Simulation summary

crystal  symmetry  case  experiment  method  volume per atom [A^3/atom]
GeSi  R-3m, no. 166  -  -  r²SCAN  21
C2CaHgO6  R-3, no. 148  -  -  r²SCAN  12
AlGaN5Sc3  I4mm, no. 107  -  -  LDA  10
NH4NaMnP2O7·3H2O  Cc, no. 9  -  volume 9.02 Å³/atom (diffraction)  r²SCAN+U  9
NiAlSc (Sc fraction 0.5)  Pm-3m, no. 221  disordered solid solution  -  r²SCAN  14
N2OSc6  C2/m, no. 12  -  -  r²SCAN  16
Ag2AsIn  P4/nmm, no. 129  -  -  r²SCAN+rVV10  20
CaYNiF7  Pca21  -  -  r²SCAN+U  12
Sc4CO  P2/m  -  -  r²SCAN  17
ZrPtGe  F-43m  -  ZrPtGe (Pnma): volume 16.91 Å³/atom (295 K, diffraction)  r²SCAN  20
Ba2GaPt2Sn3  Cm, no. 8  -  -  r²SCAN  27
AlInSb2  P-4m2, no. 115  pressurized to 2 GPa  -  r²SCAN  31
Br4Cl2RuTl2  C2/m, no. 12  -  -  GGA-PBEsol  27
MnRbScSe3  Cmcm, no. 63  -  -  r²SCAN+rVV10  26
CGe3PbSi3  R3m, no. 160  -  -  GFN1-xTB (tight binding)  22
Ga3La2Y  P4/mmm, no. 123  -  -  r²SCAN+SOC  25